1. RbAu$_{4}$Ga$_{4}$ in No. 87: r2SCAN energy above hull 0.0 meV/atom, cohesive energy 3.20 eV/atom, states at Fermi level 0.17 per eV per atom, unenhanced Sommerfeld coefficient 3.51 mJ/(mol K²), density 9.86 g/cm³, formation energy with spin-orbit coupling -0.348 eV/atom
2. Ba$_{3}$Mg$_{4}$In$_{4}$ in No. 71: r2SCAN energy above hull 36 meV/atom, cohesive energy 2.45 eV/atom, states at Fermi level 0.50 per eV per atom, unenhanced Sommerfeld coefficient 13.0 mJ/(mol K²), density 4.58 g/cm³
3. Y$_{2}$MnIr$_{4}$Ge$_{3}$ in No. 115: r2SCAN energy above hull 39 meV/atom, cohesive energy 5.98 eV/atom, states at Fermi level 0.48 per eV per atom, unenhanced Sommerfeld coefficient 11.3 mJ/(mol K²), density 11.46 g/cm³, formation energy with spin-orbit coupling -0.808 eV/atom
4. La$_{4}$Fe$_{3}$Al$_{16}$ in No. 123: r2SCAN energy above hull 105 meV/atom, cohesive energy 4.10 eV/atom, states at Fermi level 0.31 per eV per atom, unenhanced Sommerfeld coefficient 16.8 mJ/(mol K²), density 4.28 g/cm³
5. Sc$_{2}$Zn$_{6}$Si$_{3}$ in No. 189: r2SCAN energy above hull 47 meV/atom, cohesive energy 3.10 eV/atom, states at Fermi level 0.21 per eV per atom, unenhanced Sommerfeld coefficient 5.4 mJ/(mol K²), density 5.29 g/cm³
6. La$_{3}$CoC$_{4}$ in No. 12: r2SCAN energy above hull 0.0 meV/atom, cohesive energy 6.19 eV/atom, states at Fermi level 0.19 per eV per atom, unenhanced Sommerfeld coefficient 3.52 mJ/(mol K²), density 6.39 g/cm³
7. Hf$_{5}$Ti$_{5}$Si$_{6}$ in No. 38: r2SCAN energy above hull 3 meV/atom, cohesive energy 6.05 eV/atom, states at Fermi level 0.42 per eV per atom, unenhanced Sommerfeld coefficient 15.7 mJ/(mol K²), density 8.09 g/cm³, formation energy with spin-orbit coupling -0.853 eV/atom
8. La$_{5}$Ge$_{2}$Te in No. 140: r2SCAN energy above hull 66 meV/atom, cohesive energy 4.70 eV/atom, states at Fermi level 0.70 per eV per atom, unenhanced Sommerfeld coefficient 13.28 mJ/(mol K²), density 6.47 g/cm³, formation energy with spin-orbit coupling -0.991 eV/atom
9. La$_{3}$Al$_{2}$Si$_{4}$ in No. 12: r2SCAN energy above hull 35 meV/atom, cohesive energy 4.88 eV/atom, states at Fermi level 0.53 per eV per atom, unenhanced Sommerfeld coefficient 11.34 mJ/(mol K²), density 4.76 g/cm³
10. Ba$_{3}$Mg$_{4}$Pd$_{4}$ in No. 71: r2SCAN energy above hull 44 meV/atom, cohesive energy 3.17 eV/atom, states at Fermi level 0.41 per eV per atom, unenhanced Sommerfeld coefficient 10.7 mJ/(mol K²), density 5.57 g/cm³
11. Zr$_{5}$Te$_{4}$ in No. 87: r2SCAN energy above hull 0.0 meV/atom, cohesive energy 5.13 eV/atom, states at Fermi level 0.62 per eV per atom, unenhanced Sommerfeld coefficient 13.23 mJ/(mol K²), density 7.01 g/cm³, formation energy with spin-orbit coupling -0.953 eV/atom
12. Mg$_{16}$Al$_{12}$Ge in No. 160: r2SCAN energy above hull 48 meV/atom, cohesive energy 2.57 eV/atom, states at Fermi level 0.34 per eV per atom, unenhanced Sommerfeld coefficient 23.5 mJ/(mol K²), density 2.29 g/cm³
13. Sr$_{2}$Ga$_{7}$Sn in No. 115: r2SCAN energy above hull 39 meV/atom, cohesive energy 3.10 eV/atom, states at Fermi level 0.25 per eV per atom, unenhanced Sommerfeld coefficient 5.9 mJ/(mol K²), density 5.82 g/cm³, formation energy with spin-orbit coupling -0.425 eV/atom
14. Zr5Co2Ga in I4/mcm: r2SCAN energy above hull 95 meV/atom, cohesive energy 5.36 eV/atom, states at Fermi level 0.83 per eV per atom, unenhanced Sommerfeld coefficient 15.68 mJ/(mol K²), density 7.09 g/cm³
15. Ag3ScSb3Se8 in R-3m: r2SCAN energy above hull 20 meV/atom, cohesive energy 3.20 eV/atom, states at Fermi level 0.25 per eV per atom, unenhanced Sommerfeld coefficient 9.0 mJ/(mol K²), density 6.20 g/cm³, formation energy with spin-orbit coupling -0.496 eV/atom
16. ScMg$_{2}$Ga in No. 123: r2SCAN energy above hull 63 meV/atom, cohesive energy 2.87 eV/atom, states at Fermi level 0.46 per eV per atom, unenhanced Sommerfeld coefficient 4.36 mJ/(mol K²), density 3.41 g/cm³
17. Ni$_{2}$PdSi in No. 63: r2SCAN energy above hull 44 meV/atom, cohesive energy 4.97 eV/atom, states at Fermi level 0.51 per eV per atom, unenhanced Sommerfeld coefficient 4.84 mJ/(mol K²), density 8.67 g/cm³
18. Y6SnSb2 in P-62m: r2SCAN+rVV10 energy above hull 33 meV/atom, cohesive energy 4.80 eV/atom, states at Fermi level 0.70 per eV per atom, unenhanced Sommerfeld coefficient 14.85 mJ/(mol K²), density 5.81 g/cm³, formation energy with spin-orbit coupling -0.896 eV/atom
19. Rh$_{4}$SnSb$_{3}$ in No. 6: r2SCAN energy above hull 0.0 meV/atom, cohesive energy 4.63 eV/atom, states at Fermi level 0.42 per eV per atom, unenhanced Sommerfeld coefficient 7.92 mJ/(mol K²), density 10.04 g/cm³, formation energy with spin-orbit coupling -0.541 eV/atom
20. Sr2Pt2Zn in Immm: r2SCAN energy above hull 0.0 meV/atom, cohesive energy 4.12 eV/atom, states at Fermi level 0.43 per eV per atom, unenhanced Sommerfeld coefficient 5.10 mJ/(mol K²), density 8.95 g/cm³, formation energy with spin-orbit coupling -0.805 eV/atom
21. orthorhombic Ti$_{3}$Sn: r2SCAN energy above hull 5 meV/atom, cohesive energy 4.67 eV/atom, states at Fermi level 0.71 per eV per atom, unenhanced Sommerfeld coefficient 6.72 mJ/(mol K²), density 6.03 g/cm³, formation energy with spin-orbit coupling -0.338 eV/atom; vs experimental value: Ti3Sn (P63/mmc): density 6 g/cm³
22. YFeGe3 in Cmcm: r2SCAN energy above hull 166 meV/atom, cohesive energy 4.36 eV/atom, states at Fermi level 0.30 per eV per atom, unenhanced Sommerfeld coefficient 3.55 mJ/(mol K²), density 6.75 g/cm³
23. Pt$_{2}$Cu$_{3}$Zn in No. 65: r2SCAN energy above hull 41 meV/atom, cohesive energy 4.36 eV/atom, states at Fermi level 0.30 per eV per atom, unenhanced Sommerfeld coefficient 4.26 mJ/(mol K²), density 13.64 g/cm³, formation energy with spin-orbit coupling -0.260 eV/atom
24. BaMg$_{8}$Al$_{4}$ in No. 139: r2SCAN energy above hull 15 meV/atom, cohesive energy 2.41 eV/atom, states at Fermi level 0.37 per eV per atom, unenhanced Sommerfeld coefficient 11.4 mJ/(mol K²), density 2.51 g/cm³
25. RhPt$_{3}$Sb$_{8}$ in No. 148: r2SCAN energy above hull 23 meV/atom, cohesive energy 4.07 eV/atom, states at Fermi level 0.27 per eV per atom, unenhanced Sommerfeld coefficient 7.6 mJ/(mol K²), density 10.12 g/cm³, formation energy with spin-orbit coupling -0.489 eV/atom
26. AgAu$_{4}$Ga$_{2}$ in No. 12: r2SCAN energy above hull 80 meV/atom, cohesive energy 3.25 eV/atom, states at Fermi level 0.25 per eV per atom, unenhanced Sommerfeld coefficient 4.13 mJ/(mol K²), density 13.66 g/cm³, formation energy with spin-orbit coupling -0.079 eV/atom
27. Pt5Al3 in Pbam: r2SCAN energy above hull 0.0 meV/atom, cohesive energy 5.86 eV/atom, states at Fermi level 0.29 per eV per atom, unenhanced Sommerfeld coefficient 5.52 mJ/(mol K²), density 15.09 g/cm³, formation energy with spin-orbit coupling -0.923 eV/atom; vs experimental value: density 15.342 g/cm³ (X-ray), formation enthalpy -704 kJ/mol, or -0.9121 eV/atom (quoted from the de Boer and Pretorius compilations)
28. Ho$_{3}$Ir$_{2}$Ge$_{3}$ in No. 63: r2SCAN (remark: 4f levels left out) energy above hull 3 meV/atom, states at Fermi level 0.37 per eV per atom, unenhanced Sommerfeld coefficient 6.88 mJ/(mol K²), density 11.55 g/cm³, formation energy with spin-orbit coupling -1.036 eV/atom
29. HfZr$_{2}$Ni$_{3}$PdAs$_{4}$ in No. 6: r2SCAN energy above hull 49 meV/atom, cohesive energy 5.13 eV/atom, states at Fermi level 0.12 per eV per atom, unenhanced Sommerfeld coefficient 3.1 mJ/(mol K²), density 8.57 g/cm³, formation energy with spin-orbit coupling -0.833 eV/atom
30. ScHfCoRh in No. 216: r2SCAN energy above hull 65 meV/atom, cohesive energy 5.82 eV/atom, states at Fermi level 0.35 per eV per atom, unenhanced Sommerfeld coefficient 3.28 mJ/(mol K²), density 9.73 g/cm³, formation energy with spin-orbit coupling -0.682 eV/atom
31. Ba2AuBi5 in I4mm: r2SCAN+rVV10 energy above hull 122 meV/atom, cohesive energy 3.15 eV/atom, states at Fermi level 0.54 per eV per atom, unenhanced Sommerfeld coefficient 10.08 mJ/(mol K²), density 9.27 g/cm³, formation energy with spin-orbit coupling -0.546 eV/atom
32. ScIr4Ge2 in P42/mnm: r2SCAN energy above hull 148 meV/atom, cohesive energy 6.22 eV/atom, states at Fermi level 0.46 per eV per atom, unenhanced Sommerfeld coefficient 7.63 mJ/(mol K²), density 14.23 g/cm³, formation energy with spin-orbit coupling -0.456 eV/atom